Simulation summary

[r2SCAN] InLiF₄ (space group #60): average Bader charge of Li = 0.92 e, average Bader charge of In = 2.22 e, average Bader charge of F = -0.78 e
[r²SCAN+rVV10] IrLiRbCl₆ (space group #149): E above hull = 63 meV atom⁻¹, E_coh = 3.35 eV per atom, volumetric mass density = 3.33 g/cm^3, formation energy E_f calculated with spin–orbit coupling (SOC) = -1.377 eV per atom, cohesive energy per atom with spin-orbit coupling (SOC) = 3.26 eV per atom
[PBEsol] GaAlCo₄Nb₂ (space group #129), 2 + 2 superlattice: volume per atom = 13 Å³/atom
[r2SCAN] Cu₃Sr₂O₂Se₂ (space group #139): strontium electric field gradient (V_zz) = -0.55 ×10²¹ V/m², electric field gradient asymmetry η at the strontium nucleus = 0.00, magnitude of C_Q(Sr) = 4.02 MHz, highest-frequency Sr NQR line = 0.670 MHz, oxygen electric field gradient (V_zz) = 10.7 ×10²¹ V/m², electric field gradient asymmetry η at the oxygen nucleus = 0.36
[GW (G0W0@r²SCAN)] Cu₃PS₄ (space group #121): VBM quasiparticle weight Z = 0.71, Z(CBM) = 0.76
[HSE06] TiPb₃O₆ (space group #12): calculated minimum direct energy gap = 2.05 eV
[PBEsol] Ir₃Sc₄ (space group #166): D(E) averaged from about 0.2 eV below to about 0.2 eV above E_F = 0.573 states/eV per atom, Voigt–Reuss–Hill shear modulus = 53.94 GPa, isotropic Young's modulus in the Voigt–Reuss–Hill (VRH) scheme = 143.3 GPa, C11 = 212.8 GPa, C12 = 104.5 GPa, C13 = 107.3 GPa
[HSE06 with spin–orbit coupling] Cu₃AsO₄ (space group #121), electrons in the conduction band: Seebeck coefficient at 900 K and a carrier concentration of 1e+18 cm⁻³ = -200 μV/K, Seebeck coefficient at 900 K and a carrier concentration of 1e+19 cm⁻³ = -196 μV/K, Seebeck coefficient at 900 K and a carrier concentration of 1e+20 cm⁻³ = -122 μV/K
[r2SCAN] Zn₂PdZr₃ (space group #99): average Bader charge of Zr = 0.99 e, average Bader charge of Pd = -1.13 e, average Bader charge of Zn = -0.79 e
[LDA] ScAl4P3Se3 (space group Pmm2): directionally averaged hole effective mass (harmonic mean) = 0.803 m_e
[r2SCAN] Mg₃TeO₆ (space group #148), at 300 K: lattice thermal conductivity = 8.4 W/(m K), lattice thermal conductivity κ_pure of isotopically pure material = 8.5 W/(m K), lattice thermal conductivity including grain-boundary scattering (100 nm grains) = 5.6 W/(m K), lattice thermal diffusivity α_L = 3.1 mm²/s, isochoric heat capacity Cv = 2.73 MJ/(m³ K), anharmonic phonon linewidth as a percentage of phonon frequency (weighted by heat capacity) = 1.6
[r2SCAN] InCuFeTi (space group #216) (remark: not the ground state; doubtful): net magnetic moment μ = 0.4 Bohr magnetons per atom
[r²SCAN+rVV10] trigonal CaCd₂Sb₂(0001)/β-SiB₃(110) stack: work of interfacial separation = 1.46 J/m2, minimum atom–atom distance between film and substrate = 2.24 angstrom, interfacial dipole energy = -0.59 eV
[r2SCAN] InAu₂Zr₃ (space group #123), +1% uniaxial strain along [001]: unit-cell edge length a = 3.127 angstrom, lattice constant c = 12.50 angstrom, volumetric mass density = 10.63 g/cm^3, average nearest-neighbour interatomic distance = 3.002 angstrom, minimum first-shell coordination distance d_min of Au = 2.973 angstrom, maximum distance from Au to its first-shell neighbors = 3.127 angstrom
[r2SCAN] AgPd₈Te₂ (space group #12): density of states at the Fermi energy including spin-orbit interaction = 0.47 per eV per atom
[r²SCAN+U+rVV10] NiCo2O6 (space group C2/m): E above hull = 185 meV atom⁻¹, volumetric mass density = 5.11 g/cm^3
[r2SCAN] CuBaLiAs₂ (space group #119): absorption cross section per particle volume (C_abs/V) for a small sphere immersed in water, 400 to 700 nm = 12 μm²/μm³, absorption cross section per particle volume (C_abs/V) for a small sphere immersed in water, 700 to 1350 nm = 3.1 μm²/μm³
[PET-OMAD-S (machine-learned potential)] ScTaO4 (space group I41md): lowest zone-center optical phonon frequency (negative if imaginary) = 87.27 cm-1, mean κ_lat (T = 300 K) = 8.623 W/(m K), phonon thermal conductivity κ_ph in the plane normal to c at 300 K = 7.243 W/(m K), c-axis lattice thermal conductivity at 300 K = 11.38 W/(m K), average κ_L at 300 K (isotopically pure) = 8.624 W/(m K)
[r2SCAN] Sc2HfZnN (space group P4/mmm): interband part of Im ε(ω) at a photon energy of 3 eV = 15, interband part of Im ε(ω) at a photon energy of 5 eV = 5.3
[r2SCAN] Al₂Au₄Mg₃ (space group #12): unscreened plasma energy of the conduction electrons = 7.08 eV, negative of the ratio of the real to the imaginary part of the permittivity at 633 nm = 0.69, percentage of solar radiation absorbed by an opaque slab = 24 %, luminous transmittance of a 10 nm thick film = 22 %, spectral extent of optical hyperbolicity = 0.00 eV, average interband ε₂ between 800 and 2500 nm = 39
[r2SCAN] CaReO₄Cl·2H₂O (space group #63), (110) facet, terminated by Ca over O: specific surface energy = 0.4 J/m2
[r²SCAN+U] V₃Na₂O₇ (space group #147): volume per atom = 14 Å³/atom; vs measured: V3Na2O7 (P31c): volume = 13.60 Å³/atom (diffraction)
[r2SCAN] PtCo₃ (space group #139): average Bader charge of Co = 0.31 e, average Bader charge of Pt = -0.94 e
[r²SCAN+rVV10] monoclinic Cu₆Sn₅(001)/cubic pyrochlore Ca₂Ta₂O₇(110) stack: minimum atom–atom distance between film and substrate = 2.00 angstrom
[r2SCAN] Gd₂ZnS₂O₁₄Te₂ (space group #2): mean on-site force constant Φ_ii of Gd = 203 N/m, mean on-site force constant Φ_ii of Zn = 148 N/m, mean on-site force constant Φ_ii of Te = 487 N/m, mean on-site force constant Φ_ii of S = 1227 N/m, mean on-site force constant Φ_ii of O = 298 N/m
[r²SCAN with HSE06 band edges] Mg₃CaSiN₄ (space group #88), Mg-on-Ca antisite, in the growth that favours it most: ΔH_f (E_F = E_VBM + E_g/2) = 0.88 eV
[r²SCAN+rVV10] BiCdCaSrAs (space group #36): E above hull = 0.0 meV atom⁻¹, E_coh = 3.23 eV per atom, volumetric mass density = 5.95 g/cm^3, formation energy E_f calculated with spin–orbit coupling (SOC) = -1.003 eV per atom
[r2SCAN] GaNa₃H₆ (space group #225): electron effective mass m* = 0.35 m_e
[HSE06 with spin–orbit coupling] Nb₈Cu₂O₂₁ (space group #12), electrons in the conduction band: Seebeck coefficient at 600 K and a carrier concentration of 1e+18 cm⁻³ = -715 μV/K, Seebeck coefficient at 600 K and a carrier concentration of 1e+19 cm⁻³ = -516 μV/K, Seebeck coefficient at 600 K and a carrier concentration of 1e+20 cm⁻³ = -318 μV/K, Seebeck coefficient at 600 K and a carrier concentration of 1e+21 cm⁻³ = -120 μV/K
[r²SCAN+U+rVV10] VLi₂KCl₆ (space group #148): chlorine electric field gradient (V_zz) = 7.97 ×10²¹ V/m², electric field gradient asymmetry η at the chlorine nucleus = 0.18, magnitude of C_Q(Cl) = 15.7 MHz, highest-frequency Cl NQR line = 7.91 MHz
[r2SCAN] Pd₂IrMg₃La₃ (space group #189): (ρλ)_max (worst transport axis) = 25.9 ×10⁻¹⁶ Ω m²
[PBEsol] NiAs-type IrSb: bulk elastic modulus = 181 GPa